Q: What does HSE06 give for YCu3Ti4O12 (Im-3)?
A: The maximum absolute local magnetic moment on Cu (atomic-sphere integration) is 0.56 μ_B.

Task: estimate the r2SCAN+D4 result for CuFeSe2 (P-42m).
Answer: volume 20.9 A^3/atom
As measured, CuFeSe2 (P-42c) has a volume of 21.12 Å³/atom (diffraction).

Q: What does r²SCAN give for the (010) CrB-type MnB surface?
A: The γ_surf is 2.29 J m⁻².

Q: What does r²SCAN give for HfSi2 (P6222)?
A: The heat of formation is -0.46 eV/atom.